First-principles data

[r²SCAN shifted to the HSE06 gap] RaSc2F8 (C2): static refractive index n(0) = 1.50, ε_inf = 2.26, n(589 nm) = 1.51, zero-frequency electronic birefringence Δn(0) = 0.022, 589 nm birefringence = 0.023, V_d = 87
[r²SCAN+U] GaTi15O32 (Cm) (remark: the magnetic order is undecided): largest site-resolved magnetic moment = 0.62 μ_B, magnetisation μ_0M = 0.02 T, min(E_non-FM) − E_FM = 0.0 meV per magnetic atom
[r²SCAN] tetragonal Ti-Pt-Bi compound Ti3Pt4Bi4 (I-42m, No. 121): bulk modulus B_0 = 116 GPa
[LAK] tetragonal titanium vanadium oxide (TiVO4) (I-4m2, No. 119), -0.75% (001) biaxial strain: total magnetic moment per atom = 0.17 μB per atom
[r²SCAN] L21 Cu2MnAl: unscreened Drude plasma energy = 7.26 eV, lowest-energy plasmon = 15.31 eV, −ε′/ε″ (633 nm) = 1.3, total solar absorptance of an opaque surface = 35 %, visible light transmittance of a 10 nm film = 57 %, average interband ε₂ between 800 and 2500 nm = 12
[r²SCAN+U] triclinic chromium vanadium molybdenum oxide (CrVMoO7) (P-1, No. 2): total magnetic moment per atom = 0.00 μB per atom
[r²SCAN+U] VPO4 (Pnma): hydrostatic pressure coefficient of the energy gap = -4.7 meV/GPa, theoretical slope of E_g versus the natural logarithm of volume = 0.54 eV, slope of ln(magnetic moment) vs. ln(volume) = 0.17, hydrostatic bulk modulus = 115 GPa
[r²SCAN] orthorhombic V-W-Al compound V6W5Al (Cmmm, No. 65): V-3d N(E_F) per eV per V atom = 1.02, W-5d N(E_F) per eV per W atom = 0.64, Al-3p N(E_F) per eV per Al atom = 0.29
[r²SCAN] Cs2GdYO4 (P-3m1): average Cs Bader charge = 0.78 e, average Gd Bader charge = 2.08 e, average Y Bader charge = 2.19 e, average O Bader charge = -1.46 e
[HSE06] stannite Cu2ZnGeSe4 (I-42m), +1.8% shear strain between [001] and [100]: theoretical smallest valence-to-conduction band gap at the same k-point = 0.899 eV, ΔE vs. the undeformed cell = 0.907 meV/atom, shear component of the stress tensor = 0.730 GPa [observed: unstrained Cu2ZnGeSe4 (I-4): band gap = 1.38 eV (powder, diffuse reflectance)]
[r²SCAN] hexagonal niobium vanadium aluminum boride (Nb2VAlB8) (P6/mmm, No. 191): EFG tensor eigenvalue V_zz for Nb = 4.38 ×10²¹ V/m², EFG asymmetry parameter η at the Nb site = 0.00, magnitude of C_Q(Nb) = 33.9 MHz, highest NQR transition frequency for Nb = 5.65 MHz, EFG tensor eigenvalue V_zz for V = 1.92 ×10²¹ V/m², EFG asymmetry parameter η at the V site = 0.00
[r²SCAN] Ra2BiTaO6 (R-3): m* of holes parallel to the (001) plane = 0.40 m₀, m_h* along c = 0.41 m₀
[r²SCAN and r²SCAN+rVV10] rhombohedral rubidium ytterbium iodide (Rb4YbI6) (R-3c, No. 167): static dielectric constant κ = 5.7
[r²SCAN] Sc6GeC2S3 (C2/m): theoretical electronic band gap = 0.00 eV
[r²SCAN + spin-orbit coupling] tetragonal magnesium iridium aluminum boride (Mg2Ir5AlB2) (P4/mbm, No. 127), conduction-band electrons (remark: The undoped crystal's own electrons and holes change the coefficient by 10 μV/K or more up to 10²¹ per cm³ at 300 K, up to 10²¹ at 600 K and up to 10²¹ at 900 K, and the second set's often at heavier doping and lower temperature too. Those values, of which some even have their sign reversed, hang on the overlap, and on giving electrons and holes the same relaxation time. r2SCAN can close a real gap): Seebeck coefficient S at T = 300 K and doping concentration 1e+18 cm⁻³ = 7 uV/K, Seebeck coefficient S at T = 300 K and doping concentration 1e+19 cm⁻³ = 7 uV/K, Seebeck coefficient S at T = 300 K and doping concentration 1e+20 cm⁻³ = 7 uV/K, Seebeck coefficient S at T = 300 K and doping concentration 1e+21 cm⁻³ = 5 uV/K
[r²SCAN] tetragonal Mg-Zr compound Mg8Zr (I4/mmm, No. 139): volume per atom = 22.3 A^3/atom
[HSE06] monoclinic NaAu(SO4)2 (P2_1/c, No. 14): theoretical smallest direct band-gap energy E_g,dir = 3.53 eV, theoretical band-gap energy (incl. SOC) = 3.58 eV, theoretical smallest direct gap including spin–orbit coupling (SOC) = 3.59 eV
[GW (G0W0 from HSE06)] orthorhombic CoGe (cobalt monogermanide) (Pnma, No. 62): theoretical electronic band gap = 1.03 eV [observed: CoGe (P213): band gap = 0 eV (metallic, no gap)]
[r²SCAN] orthorhombic Mg3Hf2TiIr3Ga3 (Imm2, No. 44), +1.2% (001) biaxial strain: volume per atom = 15.9 A^3/atom
[PBEsol+DMFT] rhombohedral yttrium nickel zinc oxide (Y2NiZnO6) (R-3, No. 148), point defect Cd_Zn, on 1 of 4 sublattice sites: long-time d-shell moment in the paramagnet (maximum over sites) = 0.046 μ_B, maximum instantaneous local moment of a d shell = 1.191 μ_B
[r²SCAN+D3(BJ)] monoclinic sodium lithium magnesium chloride (NaLiMgCl4) (P2/m, No. 10): ⟨ε_∞⟩ = 2.597, orientationally averaged refractive index in the long-wavelength limit = 1.611
[HSE06 + spin-orbit coupling] ZnC2S2O6F6 (R-3), electrons: Seebeck coefficient S at T = 900 K and doping concentration 1e+18 cm⁻³ = -693 uV/K, Seebeck coefficient S at T = 900 K and doping concentration 1e+19 cm⁻³ = -495 uV/K, Seebeck coefficient S at T = 900 K and doping concentration 1e+20 cm⁻³ = -298 uV/K, Seebeck coefficient S at T = 900 K and doping concentration 1e+21 cm⁻³ = -111 uV/K
[r²SCAN] rhombohedral BaSc2O(BO3)2 (R32, No. 155): ΔE(VB1–VB2) = 0.19 eV
[r²SCAN + spin-orbit coupling] Sr4GeP4 (P-43n): spin splitting of the valence band = 0.00 meV, spin-splitting energy ΔE (CB) = 0.00 meV